Ti$_2$PbC MAX phase / r²SCAN / vibrational entropy (50 K) 9.2 J/(mol K) / vibrational entropy (100 K) 30.0 J/(mol K) / vibrational entropy (200 K) 69.2 J/(mol K) / vibrational entropy (298 K) 100.0 J/(mol K) / vibrational entropy (600 K) 162.8 J/(mol K) / vibrational entropy (1000 K) 212.0 J/(mol K)
NaErCl4 (P2/c) / r2SCAN+rVV10 / vibrational entropy (50 K) 35.4 J/(mol K) / vibrational entropy (100 K) 90.0 J/(mol K) / vibrational entropy (200 K) 172.2 J/(mol K) / vibrational entropy (298 K) 227.4 J/(mol K) / vibrational entropy (600 K) 328.8 J/(mol K) / vibrational entropy (1000 K) 405.0 J/(mol K)
Cu1 La1 Se1 Sr1 Te2 (Cmcm) / r2SCAN+rVV10 / vibrational entropy (50 K) 44.4 J/(mol K) / vibrational entropy (100 K) 114.6 J/(mol K) / vibrational entropy (200 K) 207.6 J/(mol K) / vibrational entropy (298 K) 265.2 J/(mol K) / vibrational entropy (600 K) 368.4 J/(mol K) / vibrational entropy (1000 K) 444.6 J/(mol K)
Tutton salt K$_2$Mg(SO$_4$)$_2$·6H$_2$O / r²SCAN / vibrational entropy (50 K) 53 J/(mol K) / vibrational entropy (100 K) 152 J/(mol K) / vibrational entropy (200 K) 329 J/(mol K) / vibrational entropy (298 K) 474 J/(mol K) / vibrational entropy (600 K) 815 J/(mol K) / vibrational entropy (1000 K) 1122 J/(mol K); vs observed: standard entropy = 536 J/(mol K) for K2Mg(SO4)2(H2O)6 (monoclinic)
GaS (gallium(II) sulfide) (R3m) / r2SCAN+rVV10 / vibrational entropy (50 K) 5.6 J/(mol K) / vibrational entropy (100 K) 17.4 J/(mol K) / vibrational entropy (200 K) 39.8 J/(mol K) / vibrational entropy (298 K) 56.6 J/(mol K) / vibrational entropy (600 K) 89.4 J/(mol K) / vibrational entropy (1000 K) 114.4 J/(mol K); vs observed: GaS (P63/mmc): standard entropy = 57.1 J/(mol K) (298 K, low-temperature calorimetry)
GaZrSbO6 (P42nm) / r²SCAN / vibrational entropy (50 K) 7.2 J/(mol K) / vibrational entropy (100 K) 32.4 J/(mol K) / vibrational entropy (200 K) 97.2 J/(mol K) / vibrational entropy (298 K) 156.6 J/(mol K) / vibrational entropy (600 K) 288.9 J/(mol K) / vibrational entropy (1000 K) 397.8 J/(mol K)
As4 Cd2 Si1 Sn1 (I$\bar{4}$2m) / r2SCAN+rVV10 / vibrational entropy (50 K) 47.2 J/(mol K) / vibrational entropy (100 K) 115.2 J/(mol K) / vibrational entropy (200 K) 220.8 J/(mol K) / vibrational entropy (298 K) 292.8 J/(mol K) / vibrational entropy (600 K) 427.2 J/(mol K) / vibrational entropy (1000 K) 528.0 J/(mol K)
Ba1 Mg4 Si3 (P4/mmm) / r²SCAN / vibrational entropy (50 K) 14.4 J/(mol K) / vibrational entropy (100 K) 60.0 J/(mol K) / vibrational entropy (200 K) 153.6 J/(mol K) / vibrational entropy (298 K) 222.4 J/(mol K) / vibrational entropy (600 K) 355.2 J/(mol K) / vibrational entropy (1000 K) 456.0 J/(mol K)